Q: What does r2SCAN+D3(BJ) give for tetragonal Zr3Pt4As4 (space group #121)?
A: The calculated band gap is 0.63 eV.

Q: What does r2SCAN give for orthorhombic La2Mg4RuIr (space group #38)?
A: The elastic constant (C11) is 68.9 GPa, the elastic constant (C12) is 53.9 GPa, the elastic constant (C13) is 40.6 GPa, the elastic constant (C22) is 81.5 GPa, the elastic constant (C23) is 30.4 GPa and the elastic constant (C33) is 102 GPa.

Task: estimate the r2SCAN with spin–orbit coupling result for hole carriers in rhombohedral CaGa2As2 (space group #166) (remark: The undoped crystal's own electrons and holes change the coefficient by 10 μV/K or more up to 10¹⁹ per cm³ at 600 K and up to 10¹⁹ at 900 K, and the second set's often at heavier doping and lower temperature too. Those values hang on the gap, and on giving electrons and holes the same relaxation time. r2SCAN usually makes a gap too narrow. HSE06 gives these bands a gap of 0.38 eV).
Answer: highest power factor over relaxation time (300 K) 2.1 ×10¹⁰ W/(m K² s), highest power factor over relaxation time (600 K) 5.5 ×10¹⁰ W/(m K² s) and highest power factor over relaxation time (900 K) 10 ×10¹⁰ W/(m K² s)

Task: estimate the HISS result for B-Ta2O5 (pressurized to 3 GPa).
Answer: calculated band gap 5.59 eV
Measurements on Ta2O5 (Amm2) at ambient pressure find a band gap of 4.0 eV (powder, diffuse reflectance).

Q: What does HSE06 give for TlCdFe2Br8 (space group P1)?
A: The calculated least direct gap is 1.75 eV and the calculated band gap with spin-orbit coupling is 1.75 eV.

Task: estimate the HSE06 result for CdGeAs2 (space group P-4m2).
Answer: density of states within about 0.2 eV of the Fermi level 0.043 states/eV per atom

Task: estimate the r2SCAN result for orthorhombic La4NiIr3 (space group #25).
Answer: bulk modulus 80 GPa

Q: What does r2SCAN give for SrZnIn (space group Pnma)?
A: The interband ε2 (0.5 eV) is 29, the interband ε2 (0.75 eV) is 30, the interband ε2 (1 eV) is 30, the interband ε2 (1.25 eV) is 21, the interband ε2 (1.5 eV) is 23 and the interband ε2 (2 eV) is 25.

Task: estimate the r2SCAN result for Rh2AgZn3 (space group Cmmm).
Answer: mean Bader basin volume (Rh) 16.9 Å³, mean Bader basin volume (Ag) 16.1 Å³ and mean Bader basin volume (Zn) 11.1 Å³

Task: estimate the r2SCAN+rVV10 result for the LaOBr/ZrS3 vdW heterojunction.
Answer: binding energy 12.4 meV/Å², spacing 3.44 Å and interface dipole -0.0262 eV

Task: estimate the r2SCAN result for LaNi2P2 (space group P4/nmm) (remark: metallic, and in good metals electrons carry most of the heat).
Answer: bulk over shear modulus 1.79, longitudinal sound speed 5.91 km/s, transverse sound speed 3.34 km/s, mean sound speed 3.72 km/s, Debye temperature 445 K and minimum lattice thermal conductivity 1.1 W/(m K)
Experimentally, LaNi2P2 (ThCr2Si2-type body-centred tetragonal, I4/mmm) has a Debye temperature of 426 K (ceramic, calorimetric, low-temperature heat capacity).

Q: What does r2SCAN+U+rVV10 shifted to the HSE06 gap give for monoclinic ZnVCl4 (space group #10)?
A: The refractive index at 589 nm (along c) is 1.87, the refractive index at 589 nm (along b) is 1.95 and the refractive index at 589 nm (along a) is 1.96.

Task: estimate the r2SCAN+rVV10 result for CsLi2Cl3 (space group Pbcn) (remark: without LO-TO splitting).
Answer: highest zone-center phonon 431 cm⁻¹

Task: estimate the WC result for tetragonal BiSbO4 (space group #88).
Answer: hole mass (harmonic mean over directions) 1.290 m_e

Q: What does r2SCAN+rVV10 give for monoclinic Gd4Te3Se4 (space group #12)?
A: The nearest neighbours (Te–Te) is 2.77 Å, the nearest neighbours (Gd–Se) is 2.83 Å and the nearest neighbours (Gd–Te) is 3.11 Å.

Task: estimate the HSEsol result for rhombohedral ordered GaAs0.8Sb0.2 (space group #160).
Answer: calculated smallest direct gap 0.341 eV

Task: estimate the r2SCAN result for PbLa3VO8 (space group Cmcm) (at 600 K).
Answer: frequency below which heat is carried in 100 nm grains (50%) 57 cm-1 and frequency below which heat is carried in 100 nm grains (90%) 421 cm-1

Task: estimate the PBEsol result for orthorhombic KLiTe (space group #62) (remark: without LO-TO splitting).
Answer: highest zone-center phonon 299 cm⁻¹

Q: What does r2SCAN give for kotulskite (PdTe)?
A: The highest phonon frequency is 176 cm-1, the mean phonon frequency is 100 cm-1, the Debye temperature of the mean phonon frequency is 192 K, the widest phonon gap is 0 cm-1, the zero point energy is 18.6 meV/atom and the isochoric specific heat at 298 K is 0.209 J/(g K).
Experiment gives it a Debye temperature of 213 K (NiAs-type hexagonal, single crystal, calorimetric, low-temperature specific heat).

Task: estimate the LDA result for Pb2CdSnTe4 (space group R3m) (+2% uniaxial strain along [0001]).
Answer: lowest optical phonon at the zone centre (negative if imaginary) 35.92 cm⁻¹

Task: estimate the HSE06 result for rhombohedral NaYIn4S8 (space group #160).
Answer: calculated band gap 1.46 eV

Task: estimate the r2SCAN result for Sr3LaPt2 (space group C2/m).
Answer: states at the Fermi level per eV per atom of its element (Sr 4d) 0.44, states at the Fermi level per eV per atom of its element (La 5d) 0.79, states at the Fermi level per eV per atom of its element (La 4f) 0.049 and states at the Fermi level per eV per atom of its element (Pt 5d) 0.069

Task: estimate the r2SCAN+rVV10 shifted to the HSE06 gap result for monoclinic ZnHSe (space group #12).
Answer: refractive index at 589 nm (perpendicular to the ab plane) 2.14, refractive index at 589 nm (along b) 2.32 and refractive index at 589 nm (at 3° from a) 2.34

Q: What does HSE06 give for orthorhombic Fr2AgBiBr3Cl3 (space group #42)?
A: The calculated band gap is 2.45 eV.